Computed values

r²SCAN+rVV10 gives C₁₆H₁₂Ag₂N₈ [#2] an elastic stiffness C11 of 24.8 GPa, an elastic stiffness C12 of 15.3 GPa, an elastic stiffness C13 of 17.4 GPa, an elastic stiffness C22 of 41.3 GPa, an elastic stiffness C23 of 13.6 GPa and an elastic stiffness C33 of 19.4 GPa.
LC-ωPBE gives calciotantite (Ta₄CaO₁₁) (r2SCAN-optimized structure) a calculated band-gap energy of 10.62 eV. In the lab, Ta4CaO11 (P6322) shows a band gap of 4.5 eV (optical transmission).